Q: What does r2SCAN give for tetragonal ZnSnP₂ (#115)?
A: The magnetic moment per atom is 0.0 Bohr magnetons per atom.

Task: estimate the r2SCAN result for tetragonal ScHfFeRu (#99).
Answer: magnetic moment per atom 0.0 Bohr magnetons per atom

Task: estimate the r2SCAN result for monoclinic Fe₃Se₄ (#12).
Answer: magnetic moment per atom 0.0 Bohr magnetons per atom
In the lab, it shows a saturation moment per atom of 0.1286 μB (powder, experimental value quoted from Lambert-Andron 1969).

Q: What does BLYP give for pyrite FeS₂ (#205)?
A: The magnetic moment per atom is 0.0 Bohr magnetons per atom.

Q: What does r2SCAN+U give for monoclinic K₃NpBr₆ (#14)?
A: The magnetic moment per atom is 0.4 Bohr magnetons per atom.

Q: What does r2SCAN+rVV10 give for monoclinic CsScTe₄ (#15)?
A: The magnetic moment per atom is 0.0 Bohr magnetons per atom.

Q: What does r2SCAN give for hexagonal MnCo₅ (#189)?
A: The magnetic moment per atom is 2.1 Bohr magnetons per atom.

Task: estimate the r2SCAN result for Ti2VRh (P4/mmm).
Answer: magnetic moment per atom 0.0 Bohr magnetons per atom

Q: What does LDA give for rhombohedral GaCoF₆ (#148)?
A: The magnetic moment per atom is 0.5 Bohr magnetons per atom.

Q: What does r2SCAN give for orthorhombic Ni₆Pt₅Ga (#71)?
A: The magnetic moment per atom is 0.5 Bohr magnetons per atom.

Task: estimate the r2SCAN result for rhombohedral Ag₄BiF₈ (#166).
Answer: magnetic moment per atom 0.1 Bohr magnetons per atom

Q: What does r2SCAN+rVV10 give for triclinic NaB₇N₇(H₂PO₂) (#2)?
A: The magnetic moment per atom is 0.0 Bohr magnetons per atom.

Q: What does r2SCAN give for RbPO2F2 (Pnma)?
A: The magnetic moment per atom is 0.0 Bohr magnetons per atom.

Task: estimate the r2SCAN+U result for rock salt ZnO (#225).
Answer: magnetic moment per atom 0.0 Bohr magnetons per atom
Experiment gives ZnO (P63mc) a saturation moment per atom of 0.0045 μB (298 K, defect-induced magnetism, 480 nm thick film, maximum versus thickness; bulk is diamagnetic, SQUID magnetometry).

Task: estimate the AM05 result for Ba4TiRu3O12 (R-3m) (at 5 GPa).
Answer: magnetic moment per atom 0.1 Bohr magnetons per atom

Task: estimate the r2SCAN result for hilgardite-1A (Ca₂B₅O₉Cl·H₂O) (#1).
Answer: magnetic moment per atom 0.0 Bohr magnetons per atom